* vacancy-ordered double perovskite Rb2SnCl6 (space group Fm-3m), +2% uniaxial strain along [001], other dimensions held: GW (G₀W₀@HSE06) theoretical smallest direct gap 5.675 eV [measured: unstrained Rb2SnCl6 (Fm-3m): optical gap 4.42 eV (powder, diffuse reflectance)]